DFT results

Si, Ta_i diffusion, q = 0, unpaired electrons: 1
functional: RPA+ on HSE06's orbitals
remark: If the spin changes on the way, to 3 unpaired electrons, the barrier in r2SCAN could be as low as 2.43 eV; If the spin changes on the way, to 3 unpaired electrons, the barrier in HSE06 could be as low as 2.36 eV; HSE06's own value at that k-point differs by 0.44 eV from that with the cell's usual sampling, so the defect's levels disperse or its state differs; The program warned of gap_may_close
activation energy for 3D migration: 2.63 eV

Au6Pd2Hf (space group C2/m)
functional: r²SCAN
small-sphere absorption in water over the 400–700 nm range: 15 μm²/μm³
small-sphere absorption in water over the 700–1350 nm range: 5.3 μm²/μm³

Ag6SiSO8 (space group I4_1/amd)
functional: MACE-MPA-0 (machine-learned potential)
volume: 14.3 A^3/atom
measured: volume = 13.75 Å³/atom (diffraction)

Zn11CuY (space group C2/m)
functional: r²SCAN
bulk modulus B0: 98 GPa

AlN
functional: r²SCAN
remark: signs depend on the cell's orientation
piezoelectric strain constant d15: -2.5 pC/N
piezoelectric strain constant d31: -2.1 pC/N
piezoelectric strain constant d33: 5.0 pC/N
measured: piezoelectric coefficient d15 = 3.6 pC/N, piezoelectric coefficient d31 = -2 pC/N (hexagonal), piezoelectric coefficient d33 = 5 pC/N (typical value)

GaAuLa (space group C2/m)
functional: r²SCAN
L* value: 78
a*: -2
CIELAB b*: 6
CIELAB chroma C*: 7

Ti5WC5 (space group C2/m)
functional: r²SCAN
C11: 495 GPa
C12: 115 GPa
C13: 131 GPa
C22: 536 GPa
C23: 110 GPa
C33: 493 GPa

rhombohedral CaPdF6 (01-12) contacted by body-centered cubic Nb (110)
functional: r2SCAN+rVV10 with HSE06 band edges
remark: this method failed a lab check: a barrier's change between two metals on one substrate
electron Schottky barrier: 1.46 eV
hole Schottky barrier: 2.98 eV

Cd3BeS4 (space group P-43m), S on Cd's site
functional: r2SCAN with HSE06 band edges
remark: further charges may be stable
E(+2/+1) - E_VBM: 0.45 eV
E_CBM - E(+2/+1): 2.30 eV
E(+1/0) - E_VBM: 0.83 eV
E_CBM - E(+1/0): 1.92 eV
E(0/-2) - E_VBM: 1.96 eV
E_CBM - E(0/-2): 0.79 eV

Mg2PdAl6 (space group P-3m1)
functional: r²SCAN
bare conduction-electron plasma energy Ep: 5.75 eV
unscreened plasma energy (minimum over polarisation directions): 5.16 eV
lowest plasmon energy: 14.91 eV
localized surface plasmon resonance quality factor −ε1/ε2 at 633 nm: 0.58
solar absorptance of an opaque sample: 27 %
T_vis of a 10 nm film: 14 %

trigonal SrZn2As2 (0001) covered by hexagonal Hf (0001)
functional: r2SCAN+rVV10
remark: this method failed a lab check: work of separation
work of separation: 2.40 J/m2

Bi2Sn6Ba (space group C2/m)
functional: r2SCAN+rVV10
average QTAIM atomic volume of Ba: 27.9 Å3
average QTAIM atomic volume of Sn: 30.5 Å3
average QTAIM atomic volume of Bi: 35.9 Å3

In5AgY (space group P4/mmm), Cd incorporated on the In sublattice (Cd_In) (12-fold site), 1 in 20
functional: r²SCAN
substitutional energy: -0.04 eV

ε-VO(PO4) (space group Cc)
functional: r²SCAN
theoretical energy gap: 2.03 eV

Al2Au2Th (space group P4/nmm)
functional: r²SCAN
interband contribution to ε2 at 0.5 eV: 39
interband contribution to ε2 at 0.75 eV: 29
interband contribution to ε2 at 1 eV: 28
interband contribution to ε2 at 1.25 eV: 22
interband contribution to ε2 at 1.5 eV: 19
interband contribution to ε2 at 2 eV: 21

ZnSe, Sb_i diffusion, q = +3
functional: RPA+ on HSE06's orbitals
remark: this method missed its lab check
activation energy for 3D migration: 0.35 eV

Bi2ZnMgNa2 (space group Ibam)
functional: HSE
theoretical direct gap Eg^dir: 0.47 eV
theoretical Eg (with SOC): 0.00 eV

melilite-type Be2Nd2SiO7
functional: r2SCAN+rVV10
density ρ: 5.50 g cm⁻³
E_compound − E_competing phases: -20 meV/atom

Al2AuNb (space group P4/mmm)
functional: r²SCAN
total DOS at the Fermi energy calculated with SOC: 0.33 per eV per atom

SnLa2As (space group Cmcm)
functional: Eliashberg theory (on r2SCAN's linear response, with PBEsol's spin-orbit correction)
γ (r2SCAN, with SOC correction if any): 8.28 mJ/(mol K²)
superconducting transition temperature from anisotropic Eliashberg theory in r2SCAN, including any correction for spin-orbit coupling: 1.1 K
electron-phonon coupling constant: 0.50
superconducting transition temperature from isotropic Eliashberg theory: 0.7 K
clean-limit London penetration depth (r2SCAN, with any spin-orbit correction): 114 nm
clean-limit coherence length (r2SCAN, with any SOC correction): 383 nm

Ge3S2Se2Te2 (space group P3m1)
functional: vdW-DF
D(E) averaged from about 0.2 eV below to about 0.2 eV above EF: 0.520 states/eV per atom

CB4Cl6O (space group R3m), at 3 GPa
functional: r2SCAN+D3(BJ)
remark: without LO-TO splitting
highest optical phonon frequency at Γ: 2217 cm^-1

Ru4VSi3 (space group P4/mmm)
functional: r²SCAN
formation energy: -0.64 eV/atom

BeHg3S2Se2 (space group Fmm2), +1% biaxial strain in the (001) plane
functional: HSE
remark: without LO-TO splitting
highest optical phonon frequency at Γ: 515 cm^-1

amorphous Ni55P23Ta17W5 alloy
functional: r²SCAN
remark: a learned potential made the glass
density ρ: 10.624 g cm⁻³
average coordination number: 11.583
mean bond length: 2.563 Å
ΔE_form: -0.367 eV/atom

orthorhombic GeAsSe (001)/rhombohedral Ga2O3 (01-12) junction
functional: r2SCAN+rVV10 with HSE06 band edges
valence-band offset (film minus the substrate): 1.15 eV
conduction-band offset (film minus the substrate): -1.21 eV

CrPtSbO6 (space group P4_2nm)
functional: r2SCAN + SOC
anisotropy constant K: -0.30 MJ/m³
E_MAE: -0.18 meV per magnetic atom

AlNiFeNb (space group F-43m)
functional: r²SCAN
saturation magnetization: 0.44 T
degree of spin polarisation at the Fermi energy: 99 %

PuPbCs2O6 (space group C2/m)
functional: r²SCAN
convex hull distance ΔE_hull: 71 meV/atom
E_coh per atom: 4.39 eV/atom
density ρ: 7.65 g cm⁻³
formation enthalpy with spin-orbit coupling: -1.973 eV/atom

NpPb2KBr8 (space group P2/m)
functional: r2SCAN+rVV10
saturation magnetization: 0.11 T

AlGaSrS4 (space group P4/nbm), Mg incorporated on the Ga sublattice (Mg_Ga), in the growth that favours it most
functional: r2SCAN with HSE06 band edges
remark: further charges may be stable
defect formation energy at the valence band maximum (q = +1): 1.49 eV
defect formation energy at the valence band maximum (q = 0): 1.32 eV
defect formation energy at the valence band maximum (q = -1): 2.13 eV

wurtzite BeSe, As incorporated on the Se sublattice (As_Se), in the growth that favours it most
functional: r2SCAN with HSE06 band edges
remark: further charges may be stable
defect formation energy at the valence band maximum (q = 0): 1.10 eV
defect formation energy at the valence band maximum (q = -1): 2.13 eV